We ran r2SCAN+rVV10 on the (0001) Bi3La5 surface (P6_3/mcm) (half a layer of La termination above La3Bi3) and found that its shift of the outer La atoms toward the vacuum, relative to the slab midplane is -0.07 Å.

When Na4F (Cmcm) is calculated with DFT-r2SCAN, the magnetization M is 0.00 Bohr magnetons per atom.

When Ag4RhMg5 (P4/mmm) is calculated with DFT-r2SCAN, the shortest Mg–Rh bond length is 2.69 Å and the shortest Mg–Ag bond length is 2.85 Å.

When a random solid solution of AgIn0.367Ga0.633O2 (R-3m) is calculated with DFT-r2SCAN, the alloy formation energy relative to the end members is 20.2 meV/atom, the regular-solution interaction parameter is 0.349 eV per shared site, the ρ_calc is 7.26 g/cm3 and the relative volume deviation from Vegard's law is -0.1 %.

We ran DFT-r2SCAN on BaAgAu2Sn (I-4m2) and found that its unscreened Drude plasma energy is 4.53 eV, its smallest principal Drude plasma energy ħω_p is 3.35 eV, its plasmonic figure of merit −ε′/ε″ at 633 nm is 0.56, its solar absorptance of an opaque sample is 38 %, its T_lum (film thickness 10 nm) is 34 % and its spectral width of the indefinite-permittivity range is 0.00 eV.

We ran DFT-r2SCAN on Y2Si (Pnma) and found that its Bader volume averaged over Y sites is 19.6 Å³ and its Bader volume averaged over Si sites is 37.4 Å³.

When Ta2PdS6 (C2/m) is calculated with HSE06+SOC, the undoped Seebeck coefficient along the best-conducting direction at room temperature is 76 μV/K, the undoped Seebeck coefficient along the best-conducting direction at 600 K is 42 μV/K, the undoped Seebeck coefficient along the best-conducting direction at 900 K is 29 μV/K, the thermopower S at room temperature (undoped, direction of second-highest electrical conductivity) is 171 μV/K, the thermopower S at 600 K (undoped, direction of second-highest electrical conductivity) is 117 μV/K and the thermopower S at 900 K (undoped, direction of second-highest electrical conductivity) is 74 μV/K.

We ran DFT-r2SCAN on Cu8Cs3Se6 (C2/m) and found that its shear modulus is 17.6 GPa, its E is 45.7 GPa, its Poisson's ratio is 0.30, its ρ_calc is 5.99 g/cm3, its K is 38.0 GPa and its universal elastic anisotropy (AU) is 0.67.

We ran DFT-r2SCAN on Cu2Pd8Mg (C2/m) and found that its palladium 4d density of states at the Fermi energy per eV per palladium atom is 1.13 and its copper 3d density of states at the Fermi energy per eV per copper atom is 0.30.

We ran DFT-r2SCAN on the (001) Pt2FeTi surface (I4/mmm) (TiFe termination above 2 Pt and, on the other side, 2 Pt termination above TiFe) and found that its mean surface energy γ is 2.48 J/m^2 and its directionally averaged mean tensile surface stress f is 1.4 N/m.

When HfTiN (P4/nmm) (on the lattice of HfCrN) is calculated with PBEsol+DMFT, the largest persistent d-electron local moment in the paramagnet is 0.240 μB, the largest instantaneous d-shell magnetic moment is 1.610 μB and the quasiparticle mass enhancement 1/Z is 1.196.

We ran DFT-r2SCAN on Al2In2IrCa (Pmma) and found that its calcium 3d density of states at the Fermi energy per eV per calcium atom is 0.18, its iridium 5d density of states at the Fermi energy per eV per iridium atom is 0.18, its indium 5s density of states at the Fermi energy per eV per indium atom is 0.018, its indium 5p density of states at the Fermi energy per eV per indium atom is 0.21 and its aluminum 3p density of states at the Fermi energy per eV per aluminum atom is 0.13.

When Ir4Ba3Ge16 (I4/mmm) is calculated with DFT-r2SCAN, the unscreened Drude plasma energy is 2.80 eV, the smallest principal Drude plasma energy ħω_p is 2.47 eV, the solar absorptance of an opaque sample is 44 %, the T_lum (film thickness 10 nm) is 24 % and the average interband ε₂ between 800 and 2500 nm is 37.

We ran DFT-PBEsol on FeAl (Imma) (at 4 GPa) and found that its atomic volume is 11.4 Å³ per atom. Experimentally, FeAl (Pm-3m) at ambient pressure has a volume of 12.32 Å³/atom (diffraction).

We ran DFT-r2SCAN on the 237Np Mössbauer resonance in Mn2NpGe2 (I4/mmm) and found that its δ(Np) relative to NpAl2 is 18 mm/s.

We ran r2SCAN0 on Bi3ScSe6 (R3m) and found that its calculated band gap Eg is 1.97 eV.

We ran r2SCAN+rVV10 on rhombohedral Sb2Te3(0001) with a cubic TmAu(111) overlayer and found that its smallest cross-interface atomic separation is 2.96 Å and its interfacial dipole is -1.80 eV.

When Sr2AgZn5 (Cmcm) is calculated with DFT-r2SCAN, the DOS at the Fermi level is 0.47 per eV per atom.

We ran PBEsol+DMFT on AlPd3AuNi (P-6m2) and found that its largest persistent d-electron local moment in the paramagnet is 0.252 μB, its largest instantaneous d-shell magnetic moment is 1.003 μB and its quasiparticle mass enhancement 1/Z is 1.433.

We ran PET-OMat-S (machine-learned potential) on Sn2GePb5 (Pm) (under biaxial strain of +3% in the (001) plane) and found that its lowest optical phonon frequency at Γ (imaginary shown as negative) is 10.77 cm⁻¹.

We ran r2SCAN with HSE06 band edges on S_O in K3SeO4F (I4/mcm) (growth conditions giving the lowest defect formation energy) (remark: further charges may be stable) and found that its ΔHf (EF = E_VBM + Eg/2) is 5.17 eV.

When FeGe2 (P4_2/mnm) is calculated with HISS, the calculated band gap Eg is 0.75 eV. In experiments on FeGe2 (I4/mcm), the band gap is 0 eV (metallic, no gap).

When Ga5Y3O12 (Ia-3d) is calculated with BEEF-vdW, the C33 is 247 GPa, the C44 is 85.4 GPa and the C66 is 85.4 GPa. Experiment gives it a C44 of 95.52 GPa (garnet, single crystal).

We ran r2SCAN+rVV10 on cubic C(100) with a cubic LaRh2(100) overlayer and found that its smallest cross-interface atomic separation is 1.91 Å.

When BiCeLiS4 (Imma) is calculated with r2SCAN+rVV10, the n(S 3p) per atom summed over filled states is 4.6 and the occupied S 3p band center relative to the valence band maximum is -1.84 eV.

When InTiSc2 (Cmcm) is calculated with DFT-r2SCAN, the principal component of the electric field gradient at the scandium site is 0.74 ×10²¹ V/m², the ηQ(Sc) is 0.60, the Sc quadrupolar coupling magnitude is 3.92 MHz, the highest NQR transition frequency for Sc is 0.808 MHz, the principal component of the electric field gradient at the titanium site is 2.28 ×10²¹ V/m² and the ηQ(Ti) is 0.19.

We ran r2SCAN+rVV10 on the (121) surface of Sr3AsN (Pnma) (ending in 4 Sr over Sr, from the bulk band edges) (remark: The ionisation energy lies outside the usual range, so it may be wrong) and found that its surface electron affinity χ is 0.66 eV.

When PdRhTi4 (P4/mmm) (-3% biaxial strain in (001), no Poisson relaxation) is calculated with DFT-r2SCAN, the lowest optical phonon frequency at Γ (imaginary shown as negative) is 112.0 cm⁻¹.

We ran Boltzmann equation in r2SCAN+U on CoPt3O6 (Cmmm) and found that its relative contribution of phonon coherences to the lattice thermal conductivity at room temperature (BTE, r2SCAN+U) is 0.65 % and its average phonon linewidth-to-frequency ratio at room temperature from the Boltzmann transport equation with r2SCAN+U is 0.80 %.

We ran DFT-r2SCAN on Y2NiRh (P4/mmm) and found that its ε′(633 nm) is -4.3 and its imaginary dielectric function ε2(633 nm) is 9.6.

We ran DFT-r2SCAN on CdY2S4 thiospinel and found that its conduction-band effective mass is 0.26 m0.

When BaBSe3 (P2_1/c) is calculated with r2SCAN+rVV10, the hole effective mass along b is 0.73 m0, the hole mass along an axis tilted 7° from [10−1] is 1.6 m0 and the hole mass along an axis tilted 20° from [101] is 2.9 m0.